Q: What does r2SCAN give for tetragonal Co2BeSi2 [P-4c2]?
A: The average volume per atom is 10.8 A^3/atom.

Task: estimate the PBEsol result for Sn2Cu [P-3m1].
Answer: average volume per atom 21.4 A^3/atom

Measurements on Mg (P63/mmc) find a volume of 23.24 Å³/atom (diffraction).
Task: estimate the r2SCAN result for hcp Mg [P63/mmc].
Answer: average volume per atom 22.6 A^3/atom

In experiments on SrCl2 (Fm-3m), the volume is 28.23 Å³/atom (diffraction).
Task: estimate the PET-OMAD-S (machine-learned potential) result for fluorite-type strontium dichloride.
Answer: average volume per atom 27.5 A^3/atom

Task: estimate the r2SCAN+rVV10 result for rhombohedral Sc2Nb2C3 [R-3m].
Answer: average volume per atom 13.5 A^3/atom

Task: estimate the r2SCAN result for orthorhombic ThZrMn4 [Cmc2_1].
Answer: average volume per atom 18.5 A^3/atom

Task: estimate the r2SCAN result for AgNiAl3 [P3m1].
Answer: average volume per atom 15.4 A^3/atom

Q: What does rev-vdW-DF2 give for trigonal GaAlP2 [P3m1] (-1% biaxial strain in the (0001) plane)?
A: The average volume per atom is 20.3 A^3/atom.